Compound, Symmetry, Theory, Result, lab value
ZrNiAuSi2, "I-4m2, tetragonal", r²SCAN, C33 276.9 GPa; C44 68.66 GPa; ν (Hill average) 0.329; v_L (polycrystal) 5.394 km s⁻¹; transverse wave speed c_T in a polycrystalline solid 2.722 km s⁻¹; Debye temperature from elastic constants 366.2 K, -
NbZrSTe3, "P3m1, trigonal", r2SCAN+rVV10, C33 39.41 GPa; C44 14.86 GPa; ν (Hill average) 0.226, -
HfAgSi2, "P4/nmm, tetragonal", r²SCAN, C33 169.9 GPa; C44 81.30 GPa; ν (Hill average) 0.256; v_L (polycrystal) 5.182 km s⁻¹; transverse wave speed c_T in a polycrystalline solid 2.970 km s⁻¹; Debye temperature from elastic constants 384.8 K, -
3C-Ag, -, rVV10, C33 112 GPa; C44 40.4 GPa; C66 40.4 GPa, C44 = 46.1 GPa
YbAgGe, "P-62m, hexagonal", LDA, C33 122 GPa; C44 60.1 GPa; C66 37.9 GPa, "C33 = 39.7 GPa (hexagonal, single crystal, 4.2 K, zero field, ultrasonic phase comparison), C44 = 34.4 GPa (hexagonal, single crystal, 4.2 K, zero field, ultrasonic phase comparison), C66 = 25 GPa (hexagonal, single crystal, 4.2 K, zero field, ultrasonic phase comparison)"
L12 LiAl3, -, SCAN, C33 149 GPa; C44 42.6 GPa; C66 42.6 GPa, -
CsTlO2, "R-3m, rhombohedral", GGA-PBEsol, C33 135.4 GPa; C44 24.53 GPa; ν (Hill average) 0.352; v_L (polycrystal) 3.651 km s⁻¹; transverse wave speed c_T in a polycrystalline solid 1.745 km s⁻¹; Debye temperature from elastic constants 222.9 K, -
SrLaAg2P2, "P-3m1, trigonal", GGA-PBEsol, C33 92.02 GPa; C44 37.98 GPa; ν (Hill average) 0.267; v_L (polycrystal) 4.582 km s⁻¹; transverse wave speed c_T in a polycrystalline solid 2.582 km s⁻¹; Debye temperature from elastic constants 304.5 K, -
SrNb2Si2C, P4/mmm, GGA-PBEsol, C33 207.4 GPa; C44 74.88 GPa; ħω_p (directional average) 3.082 eV; basal-plane Drude plasma energy ħω_p 3.372 eV; c-axis Drude plasma frequency 2.402 eV; orientation-averaged ρλ product 21.31 10⁻¹⁶ Ω m², -
CdY2ScN, P4/mmm, GGA-PBEsol, C33 172.0 GPa; C44 67.84 GPa; ħω_p (directional average) 2.293 eV; basal-plane Drude plasma energy ħω_p 2.312 eV; c-axis Drude plasma frequency 2.254 eV; orientation-averaged ρλ product 19.49 10⁻¹⁶ Ω m², -
MnP-type NiSi, -, optB88-vdW, C33 222 GPa; C44 97.8 GPa; C66 118 GPa, -
hexagonal HfB2, -, LDA, C33 489 GPa; C44 288 GPa; C66 287 GPa, -
NaGeO6I, "P312, trigonal", PBEsol+D3(BJ), C33 60.28 GPa; C44 22.01 GPa; ν (Hill average) 0.266; v_L (polycrystal) 5.121 km s⁻¹; transverse wave speed c_T in a polycrystalline solid 2.893 km s⁻¹; Debye temperature from elastic constants 415.8 K, -
ZrTiNi2Cu2In2, P-4m2, GGA-PBEsol, C33 189.7 GPa; C44 82.66 GPa; ν (Hill average) 0.333; v_L (polycrystal) 5.101 km s⁻¹; transverse wave speed c_T in a polycrystalline solid 2.555 km s⁻¹; Debye temperature from elastic constants 347.2 K, -
Zr4ZnC2Sb, "P-6m2, hexagonal", GGA-PBEsol, C33 200.9 GPa; C44 49.66 GPa; ν (Hill average) 0.314; v_L (polycrystal) 5.349 km s⁻¹; transverse wave speed c_T in a polycrystalline solid 2.787 km s⁻¹; Debye temperature from elastic constants 361.1 K, -
NaCl-type YbTe, -, B3LYP, C33 80.8 GPa; C44 20.5 GPa; C66 20.5 GPa, -
Ta2WGe2, "P4/mbm, tetragonal", GGA-PBEsol, C33 283.8 GPa; C44 138.0 GPa; ν (Hill average) 0.293; v_L (polycrystal) 4.977 km s⁻¹; transverse wave speed c_T in a polycrystalline solid 2.693 km s⁻¹; Debye temperature from elastic constants 356.2 K, -
LuCuOTe, P4/nmm, GGA-PBEsol, C33 118.4 GPa; C44 26.64 GPa; ν (Hill average) 0.312; v_L (polycrystal) 3.884 km s⁻¹; transverse wave speed c_T in a polycrystalline solid 2.029 km s⁻¹; Debye temperature from elastic constants 260.7 K, -
CdI2-type CoBr2, -, r2SCANh, C33 12.1 GPa; C44 3.2 GPa; C66 22.5 GPa, -
YAu5As, "P4/mmm, tetragonal", GGA-PBEsol, C33 130.7 GPa; C44 20.04 GPa; ν (Hill average) 0.441; v_L (polycrystal) 3.095 km s⁻¹; transverse wave speed c_T in a polycrystalline solid 1.002 km s⁻¹; Debye temperature from elastic constants 126.0 K, -